{"formula": "stannite-type Cu2ZnGeSe4", "xc": "r²SCAN", "percent change of axes for 1 percent of volume (a)": 0.34, "percent change of axes for 1 percent of volume (c)": 0.33}
{"formula": "WAlO4", "sg": "C2/m", "case": "bromine-for-oxygen substitution (Br(O)) (site 2 of 3), on 1 of 24 sublattice sites", "xc": "GGA-PBEsol", "remark": "doubtful: the moment doesn't fit the electron count, so bands are partly filled on this k-mesh", "net spin moment of the cell [μB]": 0.872, "largest spin moment on one atom [μB]": 0.069}
{"formula": "HfTaW14", "sg": "Cmmm", "xc": "r²SCAN", "interband ε2 (0.5 eV)": 43, "interband ε2 (0.75 eV)": 32, "interband ε2 (1 eV)": 35, "interband ε2 (1.25 eV)": 34, "interband ε2 (1.5 eV)": 33, "interband ε2 (2 eV)": 24}
{"formula": "Y2CoReCSi2", "sg": "Cm", "xc": "r²SCAN", "volume [Å³/atom]": 16.3}
{"formula": "La3Ir2B2N3", "sg": "I4/mmm", "xc": "PBEsol + spin-orbit coupling", "resistivity at 300 K (a) [μΩ cm]": 37, "resistivity at 300 K (c) [μΩ cm]": 81}
{"formula": "cubic spinel Zn2GeO4", "sg": "Fd-3m", "xc": "r²SCAN", "gap slope with pressure [meV/GPa]": 32.1, "computed gap slope with log volume [eV]": -6.25, "computed least direct gap slope with log volume [eV]": -6.25, "hydrostatic bulk modulus [GPa]": 195, "measured": "Zn2GeO4 (R-3): bulk modulus 117.8 GPa (powder, 295 K, synchrotron X-ray diffraction in a diamond anvil cell)"}
{"formula": "Y12Co6Sb", "sg": "Im-3", "xc": "r2SCAN + spin-orbit coupling", "orbital moments (spins along a, Y) [μB]": -0.003, "orbital moments (spins along a, Co) [μB]": 0.043}
{"formula": "TiPdSi", "sg": "Pnma", "case": "(100) surface, ending in Ti over Pd", "xc": "r²SCAN", "work function [eV]": 3.01}
{"formula": "Ca3(BO3)As", "sg": "P63/mmc", "xc": "r²SCAN", "shear modulus [GPa]": 48, "Young's modulus [GPa]": 118}
{"formula": "PbMgCdO4", "sg": "Imma", "xc": "r2SCAN shifted to the HSE06 gap", "refractive index at 589 nm (along a)": 2.29, "refractive index at 589 nm (along b)": 2.31, "refractive index at 589 nm (along c)": 2.33}
{"formula": "K3Sr5Ge4Ta4O24", "sg": "P4/mmm", "case": "neutral oxygen monovacancy (V(O)), at the O-rich extreme", "xc": "r²SCAN", "formation energy [eV]": 3.64}
{"formula": "(010)-oriented La2TiVO6 surface", "sg": "P21/c", "case": "O termination above O and La, from the bulk band edges", "xc": "HSE", "surface electron affinity [eV]": 2.13}
{"formula": "(12-30)-oriented B3S3Cl3 surface", "sg": "P63/m", "xc": "r2SCAN+rVV10", "surface energy [J/m2]": 0.10}
{"formula": "TaV2Sn", "sg": "P4/mmm", "xc": "r²SCAN", "unscreened plasma energy of free electrons [eV]": 2.58, "least unscreened plasma energy over polarisations [eV]": 2.44, "lowest plasmon [eV]": 18.78, "sunlight absorbed by an opaque piece [%]": 45, "daylight through a 10 nm film [%]": 16, "width of hyperbolic range [eV]": 0.00}
{"formula": "CrNi2", "sg": "C2/m", "xc": "r²SCAN", "computed band gap [eV]": 0.00}
{"formula": "Hf3Ag2", "sg": "I4/mmm", "xc": "r²SCAN", "volume [Å³/atom]": 19.9}
{"formula": "TaGeSi", "sg": "C2/m", "xc": "r²SCAN", "phonon-limited resistivity at 300 K [μΩ cm]": 10.6, "measured": "TaGeSi (P6222): resistivity 60 μΩ cm (298 K)"}
{"formula": "IrTe2", "sg": "C2/m", "xc": "r²SCAN", "superconducting temperature at other mu star (0.10) [K]": 0.00, "superconducting temperature at other mu star (0.16) [K]": 0.00}
{"formula": "Y3Au2Zn9", "sg": "Immm", "xc": "r²SCAN", "states at Fermi level with spin-orbit coupling [per eV per atom]": 0.38}
{"formula": "WOs3", "sg": "P-6m2", "xc": "r²SCAN", "volume [Å³/atom]": 14.5}
{"formula": "ordered Hf0.5Zr0.5TiAs", "sg": "I4mm", "xc": "r²SCAN", "shear modulus [GPa]": 77.6, "Young's modulus [GPa]": 198, "Poisson ratio": 0.28, "density [g/cm³]": 8.16, "hydrostatic bulk modulus [GPa]": 148, "universal anisotropy index": 0.62}
{"formula": "RbAu2SbSe4", "sg": "I222", "xc": "r2SCAN+rVV10", "volume [Å³/atom]": 30.6}
{"formula": "ordered Cs2Rb0.5Na0.5As", "sg": "P-6m2", "xc": "r2SCAN+rVV10", "energy above hull [meV/atom]": 22, "cohesive energy [eV/atom]": 1.85, "density [g/cm³]": 3.91}
{"formula": "TiWPt2Al4", "sg": "Pmm2", "xc": "r²SCAN", "density of states within about 0.4 eV of the Fermi level [states/eV per atom]": 0.495}